DFT-r2SCAN run on CsCl-type LaAg in Pm-3m finished: c33 = 72.8 GPa, c44 = 22.2 GPa, c66 = 22.2 GPa; vs experiment: C44 20.9 GPa (270 K, elastic constant measurement)
DFT-PBEsol run on V4SnO2Se in P-6m2 finished: c33 = 297.4 GPa, c44 = 63.41 GPa, νH = 0.368, speed of sound (longitudinal, polycrystalline) = 5.670 km s⁻¹, transverse wave speed cT in a polycrystalline solid = 2.591 km s⁻¹, Debye temperature from elastic wave velocities = 372.3 K
DFT-PBEsol run on TaMo2AlB8 in P6/mmm finished: c33 = 473.1 GPa, c44 = 92.48 GPa, νH = 0.251, speed of sound (longitudinal, polycrystalline) = 7.870 km s⁻¹, transverse wave speed cT in a polycrystalline solid = 4.535 km s⁻¹, Debye temperature from elastic wave velocities = 727.9 K
DFT-r2SCAN run on tetragonal AlN in No. 136 finished: c33 = 432.8 GPa, c44 = 111.7 GPa, νH = 0.271, HV (empirical estimate) = 16.33 GPa, speed of sound (longitudinal, polycrystalline) = 10.46 km s⁻¹, transverse wave speed cT in a polycrystalline solid = 5.860 km s⁻¹; vs experiment: AlN (P63mc): Poisson's ratio 0.24 (ceramic, substrate material), Vickers hardness 1180 kgf/mm² (ceramic, bulk sintered reference), longitudinal speed of sound 10.4 km/s; AlN (wurtzite, P63mc): transverse speed of sound 6333 m/s, or 6.333 km/s
DFT-r2SCAN run on trigonal Te in No. 152 finished: c33 = 60.39 GPa, c44 = 24.01 GPa, νH = 0.218, speed of sound (longitudinal, polycrystalline) = 2.313 km s⁻¹, transverse wave speed cT in a polycrystalline solid = 1.389 km s⁻¹, Debye temperature from elastic wave velocities = 138.3 K; vs experiment: C33 72 GPa, C44 31 GPa, Poisson's ratio 0.33 (hexagonal), longitudinal speed of sound 2610 m/s (hexagonal, 293 K), transverse speed of sound 1.41 km/s (polycrystal, 98% dense, ultrasonic pulse-echo), Debye temperature 153 K (low temperature limit)
DFT-PBEsol run on rhombohedral V4WC4N in No. 166 finished: c33 = 574.2 GPa, c44 = 217.8 GPa, νH = 0.244, speed of sound (longitudinal, polycrystalline) = 8.616 km s⁻¹, transverse wave speed cT in a polycrystalline solid = 5.015 km s⁻¹, Debye temperature from elastic wave velocities = 796.0 K
vdW-DF-cx run on perovskite KMgF3 finished: c33 = 130 GPa, c44 = 46.0 GPa, c66 = 46.0 GPa; vs experiment: C44 50 GPa (298 K, ultrasonic pulse superposition)
rVV10 run on hexagonal WC in No. 187 finished: c33 = 908 GPa, c44 = 285 GPa, c66 = 228 GPa; vs experiment: C33 972 GPa (single crystal), C44 328 GPa (single crystal)
DFT-PBEsol run on tetragonal La4Au3Li in No. 123 finished: c33 = 55.27 GPa, c44 = 19.71 GPa, νH = 0.351, speed of sound (longitudinal, polycrystalline) = 2.776 km s⁻¹, transverse wave speed cT in a polycrystalline solid = 1.329 km s⁻¹, Debye temperature from elastic wave velocities = 149.4 K
DFT-PBEsol run on tetragonal LaZrZnCd in No. 139 finished: c33 = 94.41 GPa, c44 = 34.80 GPa, νH = 0.363, speed of sound (longitudinal, polycrystalline) = 3.728 km s⁻¹, transverse wave speed cT in a polycrystalline solid = 1.731 km s⁻¹, Debye temperature from elastic wave velocities = 204.5 K
DFT-PBEsol run on NbRuN in P4/nmm finished: c33 = 450.1 GPa, c44 = 142.4 GPa, νH = 0.282, speed of sound (longitudinal, polycrystalline) = 7.263 km s⁻¹, transverse wave speed cT in a polycrystalline solid = 4.000 km s⁻¹, Debye temperature from elastic wave velocities = 583.6 K
DFT-r2SCAN run on tetragonal Sc3Cu2Hg in No. 123 finished: c33 = 135.0 GPa, c44 = 57.66 GPa, νH = 0.291, speed of sound (longitudinal, polycrystalline) = 4.683 km s⁻¹, transverse wave speed cT in a polycrystalline solid = 2.541 km s⁻¹, Debye temperature from elastic wave velocities = 319.7 K
DFT-HSE06 run on mullite-type Bi2Ga4O9 finished: c33 = 220 GPa, c44 = 68.5 GPa, c66 = 77.0 GPa
DFT-HSE06 run on powellite (CaMoO4) finished: c33 = 120 GPa, c44 = 33.8 GPa, c66 = 42.1 GPa; vs experiment: C33 126 GPa (single crystal, 293 K), C44 36.9 GPa (single crystal, 293 K), C66 46.1 GPa (single crystal, 293 K)
LAK run on half-Heusler TiCoSb finished: c33 = 278 GPa, c44 = 77.8 GPa, c66 = 77.8 GPa